DFT results

r²SCAN gives Chevrel phase LiMo6Se8 (R-3) a net transport spin polarization along the majority-spin direction of 14 %, a lowest Drude plasma frequency in any crystal direction of 1.16 eV, a highest Drude plasma frequency along any direction of 1.39 eV, a resistivity–MFP product of 49.4 10⁻¹⁶ Ω m², a (ρλ)_min (best transport axis) of 47.4 10⁻¹⁶ Ω m² and a ρ × λ (worst-case axis) of 54.0 10⁻¹⁶ Ω m².
r2SCAN+rVV10 gives ScIn$_2$I$_7$ (P1) a mass per unit volume of 4.34 g/cm³, a decomposition energy ΔE$_d$ (compound minus competing phases) of 99 meV per atom and a cohesion energy of 2.79 eV atom⁻¹.
GGA-PBEsol predicts that ordered In$_{0.25}$Ga$_{0.5}$Al$_{0.25}$As (Pm) has a unit cell dimension a of 7.066 angstrom, a unit-cell edge length b of 4.082 angstrom, a lattice parameter c of 7.079 angstrom, a mass per unit volume of 5.009 g/cm³, a mean nearest-neighbour (NN) spacing of 2.474 angstrom and a lattice parameter β (conventional cell) of 109.4 °.
HSE gives NaLiS (P4/nmm) a calculated band-gap energy of 4.21 eV.
LDA predicts that a 2D sheet of titanium disulphide (TiS$_2$) (P-3m1) (1 layer) has an energy of cleavage of 0.37 J m-2.
PBEsol on HSE06 bands with spin–orbit coupling predicts that aluminium nitride (AlN) has an isotropically averaged electron mobility μ$_e$ at 300 K of 783.1 cm2/V·s, a mobility of electrons within the basal plane at T = 300 K of 904.5 cm2/V·s, a c-axis component of the electron mobility tensor at 300 K of 540.1 cm2/V·s, a mean μ$_e$ in the strained plane at 300 K of 904.5 cm2/V·s, a cross-plane electron mobility (normal to the strained plane, 300 K) of 540.1 cm2/V·s and a directionally averaged hole mobility at 300 K of 69.36 cm2/V·s. Experimentally, AlN (P63mc) has an electron mobility of 426 cm²/(V s) and a hole mobility of 14 cm²/(V s) (wurtzite, 300 K, intrinsic).
r²SCAN predicts that TaCoCuAl$_4$ (P4/mmm) has a ΔH$_f$ of -0.35 eV atom⁻¹.
r²SCAN predicts that Cs$_2$HgF$_4$ (I4/mmm) has a volume per atom of 22.4 Å³/atom.
LDA predicts that B2 RhGa (Pm-3m) (remark: without LO-TO splitting) has a highest phonon wavenumber at q = 0 (without LO–TO splitting) of 192 cm-1.
r2SCAN+rVV10 gives Na$_2$MgSiS$_4$ (C2) a net magnetic moment μ of 0.00 μB/atom.
SevenNet-l3i5 (machine-learned potential) gives cubic perovskite lanthanum aluminium oxide (-4.5% uniaxial strain along [111]) (remark: without LO-TO splitting) a highest phonon wavenumber at q = 0 (without LO–TO splitting) of 673 cm-1.
r2SCAN+rVV10 predicts that Ba2NH (P-3m1) has a volume per atom of 22.5 Å³/atom. When Ba2NH (R-3m) is measured, the volume is 23.97 Å³/atom (293 K, diffraction).
PBE+D3(BJ) predicts that a 2D sheet of BiSbTe$_3$ (P2/m) (2 layers) (remark: doubtful) has an energy of cleavage of 0.36 J m-2.
r²SCAN gives PbF$_3$ (P4$_2$/mcm) a mass per unit volume of 6.91 g/cm³ and a cohesion energy of 3.66 eV atom⁻¹.
r²SCAN predicts that Cu$_5$Al (P-62m) has a mass per unit volume of 8.06 g/cm³, a decomposition energy ΔE$_d$ (compound minus competing phases) of -1 meV per atom, a cohesion energy of 3.98 eV atom⁻¹ and a density of states at the Fermi level of 0.27 per eV per atom.
r2SCAN with spin-orbit coupling predicts that ThCuSbO (P4/nmm) has an E$_{inv}$ (r2SCAN, negative for inverted bands) of -0.29 eV.
GLLB-SC predicts that ordered In$_{0.5}$Al$_{0.5}$Sb (P3m1) has a calculated band-gap energy of 1.00 eV.
r2SCAN+rVV10 predicts that Sr$_2$TaN$_3$ (C2/c) has a calculated lowest direct bandgap of 2.88 eV.
r²SCAN predicts that Ta$_6$NbAl (Pm-3) has a ΔH$_f$ of -0.08 eV atom⁻¹.
vdW-DF3-opt2 predicts that NaAs$_4$O$_6$Cl (P6/mmm) has a mass per unit volume of 3.64 g/cm³ and a decomposition energy ΔE$_d$ (compound minus competing phases) of 51 meV per atom.
r2SCAN+U gives LiVSi$_2$O$_6$ pyroxene a current spin polarization along the optimal direction of 0.0 %, a maximum altermagnetic splitting ΔE$_{max}$ of 0.00 eV and a mean altermagnetic band splitting of 0.000 eV.
GGA-PBEsol predicts that CuSe (F-43m) has a constant-volume pressure rise per kelvin at 300 K from DFT-PBEsol of 1.13 MPa/K and an abs((∂p/∂T)_V) (PBEsol, 300 K) of 1.13 MPa/K.
HSE gives GaSeBr (Pnma) a calculated band-gap energy of 3.19 eV.
r²SCAN predicts that VWN$_2$ (Imm2) has a D(E) averaged from about 0.2 eV below to about 0.2 eV above E$_F$ of 0.506 states/eV per atom, a mean Fermi speed of 3.950 10⁵ m/s, an arithmetic mean of the Voigt and Reuss shear moduli of 247.3 GPa, a polycrystalline Young's modulus (Hill) of 609.5 GPa, a ν$_{VRH}$ of 0.232 and a v$_L$ (polycrystal) of 7.802 km s⁻¹.